PuZn2 (Fd-3m): calculated and measured properties

Volume
- lab: 19.47 Å³/atom (diffraction)
- calculated, MACE-MPA-0 (machine-learned potential): 19.09 Å³/atom
- calculated, PET-OMat-S (machine-learned potential): 18.99 Å³/atom
- calculated, DFT-PBEsol: 17.79 Å³/atom
- calculated, HSE12: 19.55 Å³/atom
- calculated, mBEEF: 18.68 Å³/atom
- calculated, DFT (r2SCAN): 18.79 Å³/atom
- calculated, DFT (LDA): 16.98 Å³/atom
- calculated, hybrid DFT (HSE06): 19.56 Å³/atom
- calculated, SevenNet-0 (machine-learned potential): 19.16 Å³/atom

Lattice constant a
- lab: 7.76 Å (Cu2Mg type, Pu-rich)
- calculated, DFT-PBEsol: 7.53 Å

Density
- lab: 10.54 g/cm³ (Cu2Mg type, from X-ray cell)
- calculated, DFT (r2SCAN): 11.04 g/cm³
- calculated, DFT-PBEsol: 11.66 g/cm³